First-principles data

Formula	Symmetry	System	Method	Remark	Result	experiment
Rh₅PdAl₄	P4/mmm, #123	-	r2SCAN	-	N_4d(EF) of Rh in states/(eV·Rh atom) 0.62; N_4d(EF) of Pd in states/(eV·Pd atom) 1.03; N_3p(EF) of Al in states/(eV·Al atom) 0.092	-
TiPd₉Cu₂	P4/mmm, #123	-	r2SCAN	-	ΔEf -0.27 eV atom⁻¹	-
Cd₂SnSiN₄	Pmn2₁, #31	-	HSE06	-	calculated Eg (direct) 1.39 eV; calculated band-gap energy (incl. SOC) 1.39 eV; volumetric mass density 6.57 g/cm³; formation energy with respect to competing phases 217 meV/atom	-
LaMnN₃	Cmcm, #63	-	r2SCAN	-	net magnetization 0.00 μ_B/atom	-
La₂NbIr₃Ge₄	P4̄m2, #115	-	r2SCAN	-	5d orbital population per La atom (occupied states) 2.1; EF-referenced center of mass of the occupied La 5d partial DOS -2.79 eV; 4f orbital population per La atom (occupied states) 0.2; EF-referenced center of mass of the occupied La 4f partial DOS -1.72 eV; 4d orbital population per Nb atom (occupied states) 4.2; EF-referenced center of mass of the occupied Nb 4d partial DOS -2.22 eV	-
Rb₂CaMgBi₂	P4̄m2, #115	-	LDA	-	frequency of the lowest Γ-point optical mode (negative values denote imaginary frequencies) 49.99 cm-1	-
ScW₂	Fd3̄m, #227	-	r2SCAN	-	ΔEf 0.09 eV atom⁻¹	-
Cs7Cd3Br13	I4/mcm	-	r²SCAN+rVV10	-	electron DOS mass mde 0.45 mₑ; 300 K effective density of conduction-band states NC 7.6e+18 per cm³; energy of the next conduction band above the lowest one 0.51 eV; hole eff. mass 6.3 mₑ; mh* (DOS) 8.7 mₑ; NV (300 K) 6.5e+20 per cm³	-
Ti₃Zn₂In	P4/mmm, #123	-	r2SCAN	-	magnetic ordering temperature in the mean-field approximation 383 K; magnon bandwidth 451 meV	-
Ti4GaC2Bi	P-6m2	-	r2SCAN	-	interband imaginary permittivity ε″ at 3 eV 14; interband imaginary permittivity ε″ at 5 eV 12	-
ScAl₄N₅	P6₃mc, #186	-	HSE06	-	calculated VBM–CBM gap 4.58 eV	Sc0.20Al0.80N (wurtzite, P63mc): band gap = 5.4 eV (film, optical absorption)
Ca2MgRh4P3	P-4m2	-	r2SCAN	-	interband imaginary permittivity ε″ at 0.5 eV 41; interband imaginary permittivity ε″ at 0.75 eV 44; interband imaginary permittivity ε″ at 1 eV 38; interband imaginary permittivity ε″ at 1.25 eV 30; interband imaginary permittivity ε″ at 1.5 eV 21; interband imaginary permittivity ε″ at 2 eV 17	-
CuNbO₂(CO₃)	P2₁, #4	-	r²SCAN+rVV10	-	average volume per atom 12.5 Å³ per atom	-
IrSbTe	P2₁3, #198	-	r2SCAN	-	energy separation between the two highest valence bands 0.34 eV	-
monolayer WSSe (S side down) on NiTe2	-	-	r²SCAN+rVV10 with HSE06 band edges	this method failed a lab check: a barrier's change between two contacts, against spectra	Schottky barrier height for electrons 0.655 eV; Schottky barrier height for holes 1.28 eV	-
Ca₅Al₂Si₃O₁₄	C2/c, #15	-	HSE06	-	electronic contribution to the dielectric constant 3.17; refraction index 1.78; double refraction 0.015; normal-incidence reflectivity from ε∞ 0.079; clamped-ion polarisability 25.0 Å³ per formula unit	-
HfPd₂In	P4/mmm, #123	(001) biaxial strain, ε = +0.8%	r2SCAN	-	average volume per atom 18.2 Å³ per atom	-
VFeRuIr	Pmmm	-	r2SCAN	-	optical reflectivity R at 450 nm 67 %; optical reflectivity R at 550 nm 65 %; optical reflectivity R at 633 nm 64 %; optical reflectivity R at 650 nm 64 %	-
amorphous Si35Ge31Se34	-	-	r²SCAN+rVV10	a learned potential made the glass	vibrational specific heat (harmonic, T = 100 K) 0.228 kJ/(kg K); vibrational specific heat (harmonic, T = 150 K) 0.294 kJ/(kg K); vibrational specific heat (harmonic, T = 200 K) 0.335 kJ/(kg K); vibrational specific heat (harmonic, T = 250 K) 0.360 kJ/(kg K); vibrational specific heat (harmonic, T = 300 K) 0.376 kJ/(kg K); vibrational specific heat (harmonic, T = 400 K) 0.394 kJ/(kg K)	-
Zn₂GaO₂N	Cmc2₁, #36	-	r²SCAN + spin-orbit coupling	-	Seebeck coefficient α at 900 K without doping -737 uV/K	-
Y₅Ag₂Sb	I4/mcm, #140	-	r2SCAN	-	lightness in the CIE L*a*b* color space 74; CIELAB a* 1; CIE b* 12; CIE 1976 a,b chroma 12	-
LiMnBr₄	I4̄, #82	-	DD-RSH-CAM	-	calculated VBM–CBM gap 2.52 eV	-
C₁₄H₁₄N₁₂O₆Zn	P1̄, #2	F at the O position (F_O), Wyckoff 2i, x = 0.31, y = 0.17, z = 0.0, at equilibrium with the decomposition phases	r²SCAN+rVV10 with HSE06 band edges	further charges may be stable	E_form (EF at midgap) 0.82 eV	-
RhSnS4	C2/m	-	r²SCAN+rVV10	-	EF-referenced center of mass of the occupied S 3p partial DOS -2.69 eV	-